Computed values

Formula  Space group  Case  Method  Remark  Result  experimental value
K3Sc2NpS6  C2/m, monoclinic  -  r²SCAN  -  S 3p orbital occupancy per atom 4.9; barycentre of the filled part of the S 3p band referenced to the valence band edge Ev -3.14 eV  -
YCoSn  C2/m, monoclinic  -  r²SCAN  The state that began with all its spins parallel has lost its moments, and lies 5.8 meV per spin above this order in r2SCAN, which is far less than parallel spins do in the model. So its spins don't follow the model, and none of these values can be relied on  mean atomic spin moment of cobalt including its induced spin density 0.41 Bohr magnetons  -
CaP2  P21/c, monoclinic  -  r²SCAN  -  bulk modulus 36 GPa  -
CsCeCdSe3  Cmcm, orthorhombic  -  GGA-PBEsol  -  average volume per atom 32 Å³/atom  volume 32.91 Å³/atom (153 K, diffraction)
bixbyite In2O3  Ia-3, cubic  S on the O site  HSE06  the host may rearrange around S_O(+4); S_O(+4) may not be converged  net spin moment at charge +4 0 Bohr magnetons  -
Rb2DyYS4  P2/m, monoclinic  -  r2SCAN+rVV10  -  ΔEf -2.2 eV/atom  -
Mn3Ni  Fm-3m, cubic  -  r²SCAN  -  modulus of rigidity (G) 48.7 GPa; E 128 GPa; Poisson's ratio ν 0.31; mass per unit volume 6.99 g/cm³; K 111 GPa; universal anisotropy index A^U 6.1  -
CuPt-ordered InGaAs2  R3m, rhombohedral  -  r2SCAN with spin–orbit coupling  The undoped crystal's own electrons and holes change the coefficient by 10 μV/K or more up to 10¹⁸ per cm³ at 300 K, up to 10¹⁹ at 600 K and up to 10¹⁹ at 900 K, and the second set's often at heavier doping and lower temperature too. Those values, of which some even have their sign reversed, hang on the gap, and on giving electrons and holes the same relaxation time. r2SCAN usually makes a gap too narrow. HSE06 gives these bands a gap of 0.38 eV  Seebeck tensor component Saa at 300 K without doping -125 μV/K; Seebeck tensor component Saa at 600 K without doping -89 μV/K; Seebeck tensor component Saa at 900 K without doping -77 μV/K; thermopower S (undoped, c direction, 300 K) -173 μV/K; thermopower S (undoped, c direction, 600 K) -112 μV/K; thermopower S (undoped, c direction, 900 K) -74 μV/K  -
GaAl2N3  Cm, monoclinic  -  HSE06  -  lattice contribution to the thermal conductivity at 300 K, maximum over all directions (Boltzmann transport, HSE06) 155.17 W/m·K  -
C36 MgNi2  -  -  r2SCAN with spin–orbit coupling  -  magnetocrystalline anisotropy coefficient 0.15 MJ/m³; magnetocrystalline anisotropy (MCA) 0.018 meV per magnetic atom; spin magnetization μ₀M 0.14 T  -
EuWO4  I41/a, tetragonal  -  r2SCAN+rVV10  -  length of lattice vector a 5.349 Å; unit-cell parameter c 11.625 Å  a = 5.411, c = 11.936 Å (scheelite type)
CaNi3(CO3)4  R32, rhombohedral  -  r2SCAN+U and HSE06  signs depend on the cell's orientation  piezo constant e11 0.41 C m⁻²; piezo constant e14 -0.15 C m⁻²  -
Ca3Cu4Si4  Immm  -  r2SCAN with the coupling to phonons  -  r2SCAN Sommerfeld coefficient 16.56 mJ/(mol K²)  -
Na3LaPa2Te6  C2/m, monoclinic  -  r2SCAN+rVV10  -  shortest Pa–Te bond length 3.14 Å; shortest Na–Te bond length 3.17 Å; shortest La–Te bond length 3.22 Å  -
YPt2Cu2(1 0 0) surface  I4/mmm, tetragonal  7.5 Å film  vdW-DF-C09  doubtful: it includes the strain energy of another functional's geometry  surface formation energy 1.9 J/m2  -
C32H20Co2N2O8  C2/m, monoclinic  -  r2SCAN+rVV10  -  stiffness coefficient c46 -3.6 GPa  -
Pr4Mg5Ge6(1 3 0) surface  Cmc21, orthorhombic  -  r²SCAN  -  surface formation energy 1.0 J/m2  -
C6H3B3F9K3(0 1 1) surface  P-1, triclinic  outermost layer F, subsurface F, a half-occupied layer of K, BF, H and F  r2SCAN+rVV10  -  mean of the two principal surface stresses (tension positive) 0.2 N/m  -
Sc3Zr2Ag  P4/mmm  -  r²SCAN  -  ΔEf -0.1 eV/atom  -
Pd4Co4Si3Ge  I4mm, tetragonal  -  PET-OMat-S (machine-learned potential)  -  ΔEf -0.5 eV/atom  -
Ce4Co2Sn5  C2/m, monoclinic  -  r²SCAN  -  g(EF) 0.55 per eV per atom  -
V4MoCr3  Pmmm, orthorhombic  -  r²SCAN  -  site-resolved magnetic moment (Mo) 0.22 Bohr magnetons  -
1L-WSi2N4 in contact with Cu(110)  -  -  r2SCAN+rVV10 with HSE06 band edges  this method failed a lab check: a barrier's change between two contacts, against spectra  electron barrier height 0.442 eV; hole barrier height 2.252 eV  -
PaNp5S6  C2/m, monoclinic  -  r²SCAN  -  absolute value of the spin moment μS at the Pa site (SOC included) 0.19 Bohr magnetons; absolute value of the spin moment μS at the Np site (SOC included) 3.44 Bohr magnetons  -